First-principles data

- monoclinic RbMgAsS3 in P2_1/m: r2SCAN+rVV10 As quadrupolar coupling constant CQ (absolute value) 124 MHz, max. NQR freq. (As) 61.9 MHz, Vzz(Mg) 0.80 ×10²¹ V/m², Mg-site field-gradient asymmetry parameter 0.33, Mg quadrupolar coupling constant CQ (absolute value) 3.85 MHz, max. NQR freq. (Mg) 1.13 MHz
- Ti4CP3 in P63/mmc: GGA-PBEsol compression modulus 167 GPa
- triclinic Fe4Pt3Pd in P-1: GGA-PBEsol cell volume per atom 13 Å^3/atom
- Cu3Au2Sn in C2/m, -3% biaxial strain in the (010) plane: HSE frequency of the lowest Γ-point optical mode (negative values denote imaginary frequencies) 66.40 cm-1
- trigonal NaPbVF6 in P-31c: r2SCAN+U Vzz(V) 8.72 ×10²¹ V/m², V-site field-gradient asymmetry parameter 0.00, V quadrupolar coupling constant CQ (absolute value) 11.0 MHz, max. NQR freq. (V) 2.35 MHz, Vzz(F) 6.48 ×10²¹ V/m², F-site field-gradient asymmetry parameter 0.29
- monoclinic MnBrCl2 in C2/m: r2SCAN+U+rVV10 distance to the convex hull 99 meV/atom, volumetric mass density 3.42 g/cm3
- monoclinic Sc2Cr2CSi2 in C2/m, at 16 GPa: PBEsol+DMFT highest long-lived on-site d-electron moment in the paramagnetic (PM) phase 0.131 μ_B, largest instantaneous d-electron local moment 1.859 μ_B, quasi-particle mass in units of the bare band mass 1.139
- rhombohedral Cd2Hg2ZnSe5 in R3m, +2.4% biaxial strain in the (10-10) plane, other dimensions held: PET-OMat-S (machine-learned potential) frequency of the lowest Γ-point optical mode (negative values denote imaginary frequencies) 21.95 cm-1
- tetragonal lutetium digermanate, n-type conduction: HSE06 + SOC highest power factor normalised by the relaxation time at 300 K 2.6 ×10¹⁰ W/(m K² s), highest power factor normalised by the relaxation time at 600 K 7.4 ×10¹⁰ W/(m K² s), highest power factor normalised by the relaxation time at 900 K 14 ×10¹⁰ W/(m K² s)
- orthorhombic BaCu2S3 in Immm: r²SCAN Ba 5d partial density of states at the Fermi level per eV per Ba atom 0.056, Cu 3d partial density of states at the Fermi level per eV per Cu atom 0.49, S 3p partial density of states at the Fermi level per eV per S atom 0.59
- hexagonal KBaHg6 in P-6m2: r²SCAN shear modulus 6 GPa, modulus of elasticity 17 GPa
- tetragonal Cu4TiTe4 in I-42m, at 600 K: r²SCAN single-grain lattice thermal conductivity κl (a axis, 100 nm grain) 1.2 W m-1 K-1, lattice contribution to the thermal conductivity along b within one grain of size 100 nm 1.2 W m-1 K-1, lattice contribution to the thermal conductivity along c within one grain of size 100 nm 1.1 W m-1 K-1
- monoclinic Sc2ZrPdPt2 in C2/c, +1% biaxial strain in the (001) plane: r2SCAN+SOC D(E) averaged from about 0.4 eV below to about 0.4 eV above EF 0.466 states/eV per atom
- triclinic C9H18N4O6 in P1: r2SCAN+rVV10 compression modulus 21 GPa
- Ba2MgPt4In3 in P-4m2: r²SCAN mean atoms-in-molecules (AIM) charge on Ba 1.32 e, mean atoms-in-molecules (AIM) charge on Mg 1.49 e, mean atoms-in-molecules (AIM) charge on Pt -1.41 e, mean atoms-in-molecules (AIM) charge on In 0.50 e
- tetragonal yttrium vanadate in P4/nbm: r²SCAN shear modulus 63.6 GPa, modulus of elasticity 168 GPa, Poisson's ratio 0.32, volumetric mass density 4.83 g/cm3, bulk modulus −V(∂P/∂V) 151 GPa, universal anisotropic index 0.09 [experiment: YVO4 (I41/amd): Young's modulus 133 GPa, Poisson's ratio 0.33 (single crystal, Nd-doped), bulk modulus 138 GPa; YVO4 (zircon type, I41/amd): density 4.25 g/cm³ (synthetic)]
- zircon scandium orthovanadate, at 6 GPa: GGA-PBEsol (remark: without LO-TO splitting) highest Γ-point phonon frequency 953 cm-1 [experiment: ScVO4 (I41/amd) at ambient pressure: highest zone-centre phonon 914.2 cm⁻¹ (powder, Raman)]
- triclinic CdAlCl4 in P-1, n-type conduction: r2SCAN + SOC thermopower S with 1e+18 carriers/cm³ at 300 K -470 uV/K, thermopower S with 1e+19 carriers/cm³ at 300 K -275 uV/K, thermopower S with 1e+20 carriers/cm³ at 300 K -109 uV/K, thermopower S with 1e+21 carriers/cm³ at 300 K -24 uV/K
- Ca3Mg in Pm-3m: r²SCAN g(EF) 1.10 per eV per atom
- orthorhombic YPdGa2 in Cmcm: r²SCAN superconducting energy gap 0.019 meV, London length λL 52 nm, SC coherence length (ξ) 4900 nm, γ (with electron-phonon mass enhancement) 4.8 mJ/(K² mol of formula units), D(EF) including both spins 0.37 per eV per atom, plasma frequency 4.4 eV
- monoclinic Mg6Se5S in C2/m, Se monovacancy, site 4g at 0 0.33 0: r2SCAN with HSE06 band edges (remark: further charges may be stable) zero-phonon transition energy for hole capture by the q = +1 defect 2.13 eV, relaxation energy for hole capture in charge state +1 0.83 eV, average phonon energy ⟨ħω⟩ for hole trapping at a defect of charge +1 30 meV, lower limit of the Huang-Rhys parameter for hole capture at q = +1 28.2, classical barrier ΔEb for non-radiative hole capture in the +1 charge state 0.50 eV, luminescence peak if a centre of charge +1 captures a hole radiatively 1.30 eV
- monoclinic MgCd3S2TeSe in Cm: GGA-PBEsol calculated band-gap energy 1.0 eV
- orthorhombic SbO2(OH) in Fdd2: HSE calculated smallest direct gap 3.16 eV
- Mg2CuGa6 in C2/m: r²SCAN interband ε2 at 0.5 eV 139, interband ε2 at 0.75 eV 89, interband ε2 at 1 eV 58, interband ε2 at 1.25 eV 46, interband ε2 at 1.5 eV 44, interband ε2 at 2 eV 24
- orthorhombic Ta2NbV3Mn6 in Cmmm: r2SCAN+SOC D(E) averaged from about 0.4 eV below to about 0.4 eV above EF 0.356 states/eV per atom
- monoclinic Sr2Rh2Sn in C2/c: r²SCAN elastic constant C11 113 GPa, elastic constant C12 43.8 GPa, elastic constant C13 59.9 GPa, elastic constant C22 85.8 GPa, elastic constant C23 47.0 GPa, elastic constant C33 114 GPa
- monoclinic Cu10Zn in C2/m: r²SCAN C_abs/V of a small sphere in water (400–700 nm) 29 μm²/μm³, C_abs/V of a small sphere in water (700–1350 nm) 0.70 μm²/μm³
- RhNi2Ag3 in P4/mmm, on the lattice of RhNi2Zn3: PBEsol+SOC D(E) averaged from about 0.2 eV below to about 0.2 eV above EF 1.279 states/eV per atom, maximum local spin moment 0.488 μ_B, largest single-atom μ_orb (magnitude) 0.056 μ_B
- RbCo2ScBr8 in C2/m: r2SCAN+U+rVV10 max. atomic-sphere spin moment ms 2.59 μ_B
- monoclinic Ba2AcNpS6 in P2_1/c: r2SCAN+rVV10 number of 5f electrons per neptunium atom in filled states 3.9, occupied Np 5f band centre relative to the VBM -1.09 eV, number of 3p electrons per sulfur atom in filled states 4.8, occupied S 3p band centre relative to the VBM -1.77 eV
- Ca3Al2N4 in C2/c, Si on Al's site, in the growth that favours it most: r2SCAN with HSE06 band edges formation energy ΔEf with the Fermi level at the center of the bandgap 0.14 eV
- tetragonal SrNdH5 in I4_1md: r²SCAN (remark: 4f levels left out) distance to the convex hull 13 meV/atom, volumetric mass density 4.51 g/cm3